Q: What does PBEsol give for CdInGaTe2S2 (P1, triclinic) (remark: doubtful)?
A: The total (electronic + ionic) dielectric constant is 12.

Task: estimate the r2SCAN result for Sr4Be2Al6O3(BO3)8 (R32, rhombohedral).
Answer: total (electronic + ionic) dielectric constant 5

Task: estimate the r2SCAN+D3(BJ)-ATM result for NaBiSn2O6 (R3, rhombohedral).
Answer: total (electronic + ionic) dielectric constant 19

Q: What does PBEsol give for ordered CaS0.75Se0.25 (P4/mmm, tetragonal)?
A: The total (electronic + ionic) dielectric constant is 12.

Task: estimate the PBEsol result for ZnS (R3m, rhombohedral) (fixed ZnSe cell).
Answer: total (electronic + ionic) dielectric constant 12
As measured, unstrained ZnS (F-43m) has a static permittivity of 8.9 (300 K, oscillator fit to infrared reflectivity).

Q: What does r2SCAN give for Y6SeO12 (R-3)?
A: The total (electronic + ionic) dielectric constant is 15.

Q: What does r2SCANh give for GaWN3 (Cc)?
A: The total (electronic + ionic) dielectric constant is 9.

Task: estimate the r2SCAN result for HgCrO4 (Cmcm).
Answer: total (electronic + ionic) dielectric constant 10